First-principles data

* Cu$_{2}$O$_{2}$Sr [I4$_{1}$/amd]: DFT-HSE06 unit cell dimension a 5.511 Å, length of lattice vector c 9.835 Å, mass density 5.486 g cm⁻³, mean nearest-neighbour distance 1.968 Å, shortest O–X distance (X in the first shell) 1.846 Å, maximum first-shell O–neighbour separation r$_{max}$ 1.846 Å [observed: a = 5.48, c = 9.82 Å, density = 5.54 g/cm³ (single crystal, X-ray density, X-ray diffraction)]
* As$_{2}$Ba$_{4}$BrH [R$\bar{3}$m], -1.5% biaxial strain in the (0001) plane: DFT-r2SCAN unit cell dimension a 4.686 Å, length of lattice vector c 44.45 Å, mass density 4.598 g cm⁻³, mean nearest-neighbour distance 3.240 Å, shortest Br–X distance (X in the first shell) 3.529 Å, maximum first-shell Br–neighbour separation r$_{max}$ 3.529 Å